Calculated properties

## CsRb5O2Br2 [I4/mmm]
MACE-MPA-0 (machine-learned potential) results
shear modulus (Hill average): 10.95 GPa
Young's modulus (Hill average): 27.58 GPa
highest zone-centre vibration of the computed cell: 261.4 cm⁻¹
Poisson's ratio (Hill average): 0.259
longitudinal speed of sound in a polycrystal: 3.083 km/s
transverse speed of sound in a polycrystal: 1.758 km/s

## zinc-blende CdSe [F-43m]
DFT-PBEsol results
shear modulus (Hill average): 15.61 GPa
Young's modulus (Hill average): 42.62 GPa
elastic constant C11: 64.57 GPa
elastic constant C12: 46.56 GPa
elastic constant C44: 22.57 GPa
highest zone-centre vibration of the computed cell: 183.5 cm⁻¹
observed: CdSe (F-43m): Young's modulus 53 GPa (film, on GaSb (211)B substrate, nanoindentation); CdSe (P63mc): shear modulus 15.29 GPa (polycrystal, 295 K, from pulse-echo speeds of sound)

## CaBGeH [P3m1]
PET-OMAD-S (machine-learned potential) results
shear modulus (Hill average): 76.47 GPa
Young's modulus (Hill average): 174.6 GPa
elastic constant C11: 240.1 GPa
elastic constant C12: 19.59 GPa
elastic constant C13: 23.66 GPa
elastic constant C33: 138.4 GPa

## rutile-type silica
PET-OMAD-S (machine-learned potential) results
shear modulus (Hill average): 203.4 GPa
Young's modulus (Hill average): 491.7 GPa
elastic constant C11: 401.4 GPa
elastic constant C12: 190.8 GPa
elastic constant C13: 179.9 GPa
elastic constant C33: 687.0 GPa
observed: shear modulus 220 GPa (stishovite (rutile structure), 298 K, isotropic average), Young's modulus 536.16 GPa (stishovite, 298 K, isotropic aggregate average from single-crystal elastic constants), C11 453 GPa (stishovite (rutile structure), 298 K), C12 211 GPa (stishovite (rutile structure), 298 K), C13 203 GPa (stishovite (rutile structure), 298 K), C33 776 GPa (stishovite (rutile structure), 298 K)

## HfTaC2 [P4/mmm, #123]
PET-OMAD-S (machine-learned potential) results
shear modulus (Hill average): 167.8 GPa
Young's modulus (Hill average): 416.5 GPa
highest zone-centre vibration of the computed cell: 631.7 cm⁻¹
energy of mixing from TaC and HfC in the Fm-3m structure: -39.30 meV/atom
Poisson's ratio (Hill average): 0.241
longitudinal speed of sound in a polycrystal: 5.960 km/s
observed: HfTaC2 (alloy, Fm-3m): Young's modulus 559.3 GPa

## SnGeSi2O8 [Pm, #6], superlattice with 1/1 periodicity
MACE-MPA-0+D3(BJ) (machine-learned potential) results
shear modulus (Hill average): 144.8 GPa
Young's modulus (Hill average): 361.7 GPa
highest zone-centre vibration of the computed cell: 877.3 cm⁻¹

## trigonal magnesium bismuthide
DFT (LDA) results
shear modulus (Hill average): 16.04 GPa
Young's modulus (Hill average): 42.83 GPa
elastic constant C11: 66.45 GPa
elastic constant C12: 41.11 GPa
elastic constant C13: 25.28 GPa
elastic constant C33: 73.74 GPa
observed: shear modulus 13.4 GPa (resonant ultrasound spectroscopy), Young's modulus 36 GPa (by resonant ultrasound spectroscopy)

## BaGaGeH [P3m1, #156]
PET-OMAD-S (machine-learned potential) results
shear modulus (Hill average): 30.56 GPa
Young's modulus (Hill average): 74.92 GPa
elastic constant C11: 104.5 GPa
elastic constant C12: 28.19 GPa
elastic constant C13: 26.23 GPa
elastic constant C33: 56.67 GPa